formula  space group  case  method  remark  result  experiment
R3̄m Bi₂Se₃(0001) covered by P6₃/mmc Dy(0001)  -  -  r2SCAN+rVV10  -  shortest nearest-neighbor distance across the interface 2.65 Å; interface dipole potential -1.48 eV  -
SrGaP  Cmcm  temperature: 300, grain: 20  DFT-HSE06  -  fraction of the scattering of heat-carrying phonons arising from four-phonon (4ph) processes in an HSE06 Boltzmann transport calculation at 300 K 4.2 %; phonon MFP at 50% of cumulative κL at 300 K from the HSE06 Boltzmann transport equation 45.2 nm  -
Y3B2  P21/m  -  DFT-r2SCAN  the magnetic order is undecided  largest atom-resolved magnetic moment 0.38 μ_B; spontaneous magnetization 0.13 T; magnitude of the spin polarisation P at the Fermi energy 4 %; ferromagnetic stabilization energy relative to the lowest competing magnetic order 0.0 meV per magnetic atom  -
cubic Mg₄Rh₇As₆  Im3̄m  -  DFT-r2SCAN  -  magnetic moment 0.00 μB per atom  -
monoclinic Co₄Ni₂Pd₃  C2/m  -  DFT-HSE06  -  calculated energy band gap 0.00 eV  -
Sr3CoO5  I4/mcm  -  r2SCAN+U  -  Néel temperature TN 29 K; molecular-field ordering temperature 41 K; Weiss temperature 13 K; spin wave (SW) bandwidth WSW 6.7 meV; spin-wave velocity along the fastest direction 1.2 km/s  -
tetragonal Cs₄KF₅  I4  -  PET-MAD-S 1.6 (machine-learned potential)  -  cell volume per atom 25.5 Å^3/atom  -
O1-lithium titanium disulfide  -  -  DFT-r2SCAN  -  reflectivity for light of wavelength 450 nm 29 %; reflectivity for light of wavelength 550 nm 25 %; reflectivity for light of wavelength 633 nm 18 %; reflectivity for light of wavelength 650 nm 17 %  -
MgCd2Sn  P4/mmm  on the lattice of MgAg2Sn  DFT-r2SCAN  -  lowest q = 0 optical phonon frequency ν_opt (minus sign if imaginary) 81.63 1/cm; phonon contribution to the basal-plane electrical resistivity at 300 K 5.338 uOhm cm; phonon-induced electrical resistivity in the c direction at 300 K 4.608 uOhm cm; total EPC strength λ 0.372; conduction-electron mean free path at 300 K 18.84 nm  -
orthorhombic Ga₂SeTe₂  Imm2  biaxial ε∥ = +1%, (001) plane  DFT (LDA)  -  calculated minimum direct band gap 0.908 eV  unstrained Ga2SeTe2 (defect zincblende, vacancies without long-range order, F-43m): band gap = 1.27 eV (optical transmission and reflectance)
orthorhombic K₂PtSeS  Imm2  -  r2SCAN + spin-orbit coupling  -  VB spin splitting 9 meV; CB spin splitting 97 meV  -
rhombohedral ErAu₃Al₇  R3̄c  -  DFT-r2SCAN  without LO-TO splitting  highest-frequency Γ mode without LO–TO splitting 371 1/cm  -
(1 1 1) cubic LuCu₆O₈ surface  Fm3̄m  -  r2SCAN+U+rVV10  may be polar  surface energy per unit area 1.04 J m-2  -
trigonal Na₃ClBr₂  P3̄m1  -  DFT-r2SCAN  -  calculated minimum direct band gap 5.025 eV  -
tetragonal Sc₆ZrN₇  I4/mmm  -  DFT-r2SCAN  -  electron-phonon resistivity at 300 K 20.3 uOhm cm  -
In3GaP4  P-43m  -  DFT-r2SCAN  signs depend on the cell's orientation  electro-optic coefficient r41 -2.13 pm/V  -
Na2Cu2PuS4  C2/m  -  DFT-r2SCAN  -  Cu 3d PDOS per atom integrated over occupied states 9.7; barycentre of the filled part of the Cu 3d band referenced to the valence band edge Ev -2.17 eV; Pu 6d PDOS per atom integrated over occupied states 2.5; Pu 5f PDOS per atom integrated over occupied states 5.1; barycentre of the filled part of the Pu 5f band referenced to the valence band edge Ev -1.46 eV; S 3p PDOS per atom integrated over occupied states 4.8  -
Sc4CoRh2Pd  R-3m  -  DFT-r2SCAN  -  log-log slope of magnetic moment versus volume 1.72; incompressibility K 127 GPa  -
(0 1 0) orthorhombic LaNiIn₄ surface  Cmcm  terminated by 2 In, with In beneath  DFT-r2SCAN  -  workfunction 4.02 eV  -
tetragonal MnCrSnO₆  P4₂nm  -  r2SCAN+U  -  band-gap shift per unit pressure 16.4 meV/GPa; calculated V(dE_g/dV) -3.80 eV; calculated volume deformation potential of the minimum direct band gap -3.53 eV; log-log slope of magnetic moment versus volume 0.62; incompressibility K 232 GPa  -
Pm3̄m TlBr(100) on Pm3̄m SrTiO₃(100), coincidence cell 2  -  -  r2SCAN+rVV10 with HSE06 band edges  -  valence band lineup (TlBr measured from SrTiO₃) 1.97 eV; conduction band lineup (TlBr measured from SrTiO₃) 0.481 eV  -
Ga4TeSeS2  Cm  -  rVV10  without LO-TO splitting  highest-frequency Γ mode without LO–TO splitting 314 1/cm  -
hexagonal La₂Cu₂SnSi  P6̄m2  -  DFT-r2SCAN  -  maximum ρλ over the transport axes 209 ×10⁻¹⁶ Ω m²  -
monoclinic Sr₂AgAuO₄  C2/m  biaxial ε∥ = -0.5%, (100) plane  DFT-r2SCAN  -  cell volume per atom 15.5 Å^3/atom  -